Calculated properties

* Li<sub>8</sub>SrSi (R-3m, #166), element: Sr: PET-MAD, harmonic, on a structure that the potential relaxed and DFT didn't edge ratio ν<sub>high</sub>/ν<sub>low</sub> of the lowest-lying vibrational band gap predicted by an ML potential (1 for a gapless spectrum) 1, vibrational zero-point energy calculated with a machine learning force field 43.6 meV atom⁻¹, MLIP vibrational entropy S<sub>vib</sub> at 298 K 270 J/(mol K), average vibrational frequency of Sr from a machine-learning potential 75 cm⁻¹, average spring constant of strontium atoms from a machine-learned force field (MLFF) 40 N/m, √⟨u²⟩ per Cartesian direction for Sr at T = 0 K (machine-learned force field) 0.0564 Å
* CsRbK<sub>2</sub>(O<sub>2</sub>)<sub>2</sub> (P-3m1, #164), temperature: 300: self-consistent phonons (a learned potential corrected by PBEsol, on DFT's structure as the potential relaxed it when warm) SCPH phonon free energy at 300 K using a machine-learned potential corrected to PBEsol -21.9 meV atom⁻¹, vibrational entropy at 300 K (SCPH, PBEsol-corrected ML potential) 280.8 J/(mol K), temperature above which SCPH gives no imaginary phonon modes (PBEsol-corrected potential) 0.0 K
* gamma-CuTi-type TiAg: PET-OMAD-S (machine-learned potential) lowest zone-centre optic mode frequency (negative when imaginary) 92.03 cm⁻¹, direction-averaged CLTE at 300 K 13.88 ppm/°C, Grüneisen parameter at 300 K 1.950, C<sub>p</sub> at 300 K 48.28 J/(mol K), 298.15 K entropy 68.68 J/(mol K)
* ZnPdPt<sub>2</sub>O<sub>6</sub> (Cmmm, #65): PBEsol, quasi-harmonic to first order, at constant pressure isobaric heat capacity C<sub>p</sub> at 300 K (PBEsol) 185 J/(mol K)
* Cs<sub>2</sub>RbCl<sub>3</sub> (P-3m1, #164): DFT (PBEsol) direction-averaged CLTE at 300 K 51.29 ppm/°C, Grüneisen parameter at 300 K 2.333, C<sub>p</sub> at 300 K 163.26 J/(mol K), 298.15 K entropy 301.32 J/(mol K)
* MgCu2-type SrAl2 (Fd-3m): DFT (PBEsol) lowest zone-centre optic mode frequency (negative when imaginary) 131.3 cm⁻¹, direction-averaged CLTE at 300 K 17.59 ppm/°C, Grüneisen parameter at 300 K 1.579, C<sub>p</sub> at 300 K 73.50 J/(mol K), 298.15 K entropy 98.31 J/(mol K)
* HfCoGe (P-62m, #189): a learned potential, harmonic, at constant volume, on a structure that the potential relaxed and DFT didn't harmonic heat capacity at 298 K by a learned potential 70.2 J/(mol K)
* rocksalt YN: PET-OMAD-S (machine-learned potential) direction-averaged CLTE at 300 K 9.206 ppm/°C, Grüneisen parameter at 300 K 1.826, C<sub>p</sub> at 300 K 42.16 J/(mol K), 298.15 K entropy 42.86 J/(mol K) [experiment: heat capacity 39.3 J/(mol K) (298 K), standard entropy 37.7 J/(mol K) (298 K)]
* Ti<sub>3</sub>B<sub>4</sub> (Immm, #71): PBEsol, quasi-harmonic to first order, at constant pressure isobaric heat capacity C<sub>p</sub> at 300 K (PBEsol) 116.9 J/(mol K)
* B20 CoSi (P213): DFT (PBEsol) lowest zone-centre optic mode frequency (negative when imaginary) 202.9 cm⁻¹, direction-averaged CLTE at 300 K 8.249 ppm/°C, Grüneisen parameter at 300 K 1.812, C<sub>p</sub> at 300 K 42.66 J/(mol K), 298.15 K entropy 40.16 J/(mol K) [experiment: linear thermal expansion coefficient 9.8 10⁻⁶/K (300 K, dilatometry), heat capacity 43.6 J/(mol K) (298 K), standard entropy 10.2 cal/(mol K) (298 K)]
* zincblende BeSe (F-43m, #216): PBEsol, harmonic, at constant volume constant-volume heat capacity at 298 K (PBEsol, harmonic approximation) 39.2 J/(mol K)
* rocksalt ZrP: DFT (PBEsol) direction-averaged CLTE at 300 K 8.369 ppm/°C, Grüneisen parameter at 300 K 1.782, C<sub>p</sub> at 300 K 45.52 J/(mol K), 298.15 K entropy 54.02 J/(mol K)
* AgInP<sub>2</sub>O<sub>7</sub> (P2<sub>1</sub>/c, #14), element: Ag: a learned potential, harmonic, at constant volume, on a structure that the potential relaxed and DFT didn't harmonic heat capacity at 298 K by a learned potential 183 J/(mol K)
* 3R-AgNiO<sub>2</sub>, double counting: following, kelvin: 600: PBEsol+DMFT at 600 K percentage of magnetic-ion-derived states at the poorer edge of the DMFT gap E<sub>g</sub>, reported as 0 if E<sub>g</sub> is zero or set by a wide band 0.0 %, electronic heat capacity coefficient by DMFT 32.0 mJ/(mol K²)
* wurtzite BeTe (P6<sub>3</sub>mc, #186): PET-OMAD-S (machine-learned potential) lowest zone-centre optic mode frequency (negative when imaginary) 67.16 cm⁻¹, direction-averaged CLTE at 300 K 6.254 ppm/°C, α<sub>⊥c</sub>(300 K) 6.687 ppm/°C, linear thermal expansion coefficient parallel to the c axis at 300 K 5.389 ppm/°C, Grüneisen parameter at 300 K 0.719, C<sub>p</sub> at 300 K 41.26 J/(mol K) [experiment: BeTe (F-43m): linear thermal expansion coefficient 7.66 10⁻⁶/K (300 K, handbook value); BeTe (zinc blende, F-43m): linear thermal expansion coefficient 7.66 10⁻⁶/K (300 K)]
* ordered Ta<sub>0.5</sub>Nb<sub>0.5</sub>C (P-3m1, #164): PET-OMAD-S (machine-learned potential) lowest zone-centre optic mode frequency (negative when imaginary) 130.1 cm⁻¹, direction-averaged CLTE at 300 K 6.102 ppm/°C, α<sub>⊥c</sub>(300 K) 8.759 ppm/°C, linear thermal expansion coefficient parallel to the c axis at 300 K 0.789 ppm/°C, Grüneisen parameter at 300 K 1.846, C<sub>p</sub> at 300 K 38.46 J/(mol K)
* fluorite-type HgF<sub>2</sub>: DFT-LDA lowest zone-centre optic mode frequency (negative when imaginary) 207.5 cm⁻¹, direction-averaged CLTE at 300 K 19.12 ppm/°C, Grüneisen parameter at 300 K 2.461, C<sub>p</sub> at 300 K 71.52 J/(mol K), 298.15 K entropy 97.56 J/(mol K)
* rocksalt RbI: DFT (PBEsol) direction-averaged CLTE at 300 K 41.50 ppm/°C, Grüneisen parameter at 300 K 1.625, C<sub>p</sub> at 300 K 52.56 J/(mol K), 298.15 K entropy 118.22 J/(mol K) [experiment: linear thermal expansion coefficient 39.2 10⁻⁶/K (283 K), Grüneisen parameter 1.511 (rock salt, single crystal, 298 K), heat capacity 12.38 cal/(mol K) (298 K), standard entropy 118.4 J/(mol K) (298 K)]
* K<sub>4</sub>P<sub>3</sub> (Cmcm, #63): PBEsol, quasi-harmonic to first order, at constant pressure, with the electrons' part, if any isobaric heat capacity C<sub>p</sub> at 300 K (PBEsol) 170.1 J/(mol K)
* NaHgBi (F-43m, #216): PBEsol, quasi-harmonic to first order, at constant pressure isobaric heat capacity C<sub>p</sub> at 300 K (PBEsol) 76.2 J/(mol K)
* RbNa<sub>3</sub>Mg<sub>4</sub>F<sub>12</sub> (R3, #146): r²SCAN, harmonic, at constant volume lattice specific heat at 298 K in the harmonic approximation (r2SCAN) 426 J/(mol K)
* ZnBe<sub>5</sub>N<sub>4</sub> (P3m1, #156): r²SCAN, harmonic upper bound over lower bound of the lowest forbidden phonon frequency range (DFT-r2SCAN, 1 if there is none) 1, r2SCAN zero-point vibrational energy 103.6 meV atom⁻¹, r²SCAN-calculated S<sub>vib</sub> at 298 K 102 J/(mol K)
* CsY5CoI8 (P4/m): PET-OMat, harmonic, at constant volume, on a structure that the potential relaxed and DFT didn't harmonic heat capacity at 298 K by a learned potential 366 J/(mol K)
* LiCd<sub>2</sub>AlS<sub>4</sub> (I-42m, #121): PBEsol, harmonic, at constant volume constant-volume heat capacity at 298 K (PBEsol, harmonic approximation) 176.8 J/(mol K)